monoclinic Zr₂PtSr₃O₉ [P2₁/c, No. 14] by r²SCAN => mean atomic volume 13.3 A^3/atom
monoclinic CuIrHf₂ [P2₁/m, No. 11] by r²SCAN => mean Hf Bader volume 13.9 Å3, mean Ir Bader volume 25.5 Å3, mean Cu Bader volume 16.7 Å3
rhombohedral ordered Zn₀.₄Cd₀.₆S₀.₆Se₀.₄ [R3m, No. 160] by MACE-MPA-0 (machine-learned potential) => softest optical mode frequency at q = 0 (negative if unstable) 24.19 cm⁻¹
rhombohedral Ca₃GeN₃ [R3̄, No. 148], absolute temperature 300 K by r²SCAN => wavenumber below which modes carry 50% of the heat in a polycrystal with 100 nm grains 89 cm⁻¹, wavenumber below which modes carry 90% of the heat in a polycrystal with 100 nm grains 212 cm⁻¹
cubic TaAg₃Te₄ [P4̄3m, No. 215], temperature: 600, bands: hse06, carriers: electrons, doping: 19 by AMSET without the carriers' screening of phonons (r2SCAN's bands fitted to HSE06's, with spin-orbit coupling) => n-type Seebeck coefficient S (10¹⁹ cm⁻³, 600 K, AMSET) -506 uV/K, AMSET-calculated power factor (PF) at 600 K, maximised over electron concentration 15.4 μW/(cm K²), maximum n-type power factor along the best axis at 600 K (AMSET) 15.4 μW/(cm K²), thermoelectric power factor (PF) anisotropy ratio, best/worst axis, with electron doping optimised for the best axis (AMSET, T = 600 K) 1.0, peak n-type ZT at 600 K with an assumed lattice thermal conductivity 0.74
tetragonal Zr₄O₅F [P4̄2m, No. 111] by r2SCAN, from the Fermi surface => mean plasma frequency 3.03 eV
tetragonal ZnCuAgSiTe₄ [I4̄, No. 82] by HISS => computed lowest direct band-gap energy E_dir 1.262 eV
tetragonal Pd₉HfMg₂ [P4/mmm, No. 123] by HSE => density of states within about 0.4 eV of the Fermi energy 0.552 states/eV per atom
film of Pd₂B(010) on Mo₂N(001) by r2SCAN+rVV10 => work of interfacial separation 2.86 J/m2, shortest film–substrate distance 2.17 Å, work function difference (Pd₂B minus Mo₂N) 0.86 eV
monoclinic Rb₂MoO₈ [P2₁/c, No. 14] by r²SCAN => mean atomic volume 16.1 A^3/atom
Y2Hf2O5S2 [I4/mmm] by DD-RSH-CAM with spin-orbit coupling => computed bandgap 4.16 eV
VNi15Sn4 [P4/mmm] by r²SCAN => ε2 at 3 eV excluding the intraband (Drude) term 11, ε2 at 5 eV excluding the intraband (Drude) term 7.4
monoclinic Ni₅CuB₆ [Cm, No. 8] by r²SCAN => enthalpy of formation -0.01 eV atom⁻¹
orthorhombic Sr₄V₂O₂₁Se₆ [Fdd2, No. 43] by BLYP (remark: it relaxed far from the starting structure) => enthalpy of formation -1.82 eV atom⁻¹
tetragonal SnBaP₂ [I4̄2d, No. 122] by r2SCAN+rVV10 => phosphorus 3p band centre (filled states only, valence band top at zero) -2.46 eV
orthorhombic Mg₂ZnCaO₄ [Pmm2, No. 25] by GGA-PBEsol => average high-frequency dielectric constant 4.000, zero-frequency electronic refractive index (directional average) 2.000
Ag2HfIrO5 [P42/mcm] by r²SCAN => computed bandgap 0.36 eV
orthorhombic SnSrBaSe₄ [Ama2, No. 40] by r2SCAN and r2SCAN+rVV10 (remark: has imaginary modes) => high-frequency relative permittivity 5.43, optical index n 2.33, linear birefringence 0.079, reflectivity below the band gap 0.159, clamped-ion polarisability 32.1 Å³ per formula unit, maximum polar LO phonon wavenumber 256 cm⁻¹
tetragonal Cu₂AgPS₄ [I4̄2m, No. 121] by r²SCAN => Eg (r2SCAN, no SOC) 1.63 eV
C12H18ClIrO [P-1] by r2SCAN+rVV10 => Vzz(Cl) 21.4 ×10²¹ V/m², ηQ(Cl) 0.05
MgSc3Ni2 [P4/mmm] by LDA (VWN) => density of states within about 0.2 eV of the Fermi energy 0.818 states/eV per atom
tetragonal Zn₃PtBa₂Ge₄ [P4̄m2, No. 115] by r²SCAN => electronic density of states at the Fermi level N(EF) 0.34 per eV per atom
Y3IrO6 [R-3], Mg on Y's site, in the growth that favours it most by r2SCAN with HSE06 band edges (remark: further charges may be stable) => formation energy at the VBM for charge state 0 0.45 eV, formation energy at the VBM for charge state -1 1.42 eV
tetragonal Ga₅NiMn₄ [P4/mmm, No. 123] by r²SCAN => reflectivity R(λ = 589 nm) 49.66 %, 589 nm refractive index 3.062, optical extinction coefficient at a wavelength of 589 nm 2.798, 193 nm refractive index 1.763, optical extinction coefficient at a wavelength of 193 nm 2.757
(0001)-oriented trigonal Sc₂Zr₃PbB₈Bi surface [P3m1, No. 156] by r²SCAN => surface formation energy 0.14 J/m2
Mg4B6O12Se [I-43m] by r²SCAN => elastic constant C11 262 GPa, elastic constant C12 130 GPa, elastic constant C44 85.6 GPa
tetragonal BeZrP₂ [I4̄2d, No. 122] by HSE => computed bandgap 1.16 eV
β-WSi₂, biaxially strained by -1% in the (101̄0) plane by r²SCAN (remark: without LO-TO splitting) => highest optical phonon frequency at Γ 438 cm⁻¹; vs experiment: WSi2 (I4/mmm): highest zone-centre phonon = 450 cm⁻¹ (film, Raman scattering)
HgCrO4 [Cmcm] by r²SCAN => specific heat cv at 298 K 0.358 J g⁻¹ K⁻¹
triclinic Ba₇FeB₆O₁₈ [P1̄, No. 2] by r²SCAN => closest B–O contact distance 1.36 Å, closest Fe–O contact distance 1.90 Å, closest Ba–O contact distance 2.61 Å
monoclinic Zn₇Cu₄La₃ [C2/m, No. 12] by r²SCAN => number of electrons in occupied 3d states per Zn atom 10, centroid of the occupied Zn 3d PDOS (EF = 0) -7.38 eV
rhombohedral Al₄C₃, biaxially strained by -2% in the (101̄0) plane by PBEsol on HSE06 bands with spin–orbit coupling => isotropically averaged electron mobility μe at 300 K 190.7 cm² V⁻¹ s⁻¹, 300 K electron mobility averaged within the strain plane 120.9 cm² V⁻¹ s⁻¹, 300 K electron mobility, perpendicular to the plane of strain 330.1 cm² V⁻¹ s⁻¹, direction-averaged hole drift mobility at 300 K 57.88 cm² V⁻¹ s⁻¹, mean in-plane hole mobility at 300 K (plane of strain) 78.79 cm² V⁻¹ s⁻¹, μh (300 K, perpendicular to the strained plane) 16.04 cm² V⁻¹ s⁻¹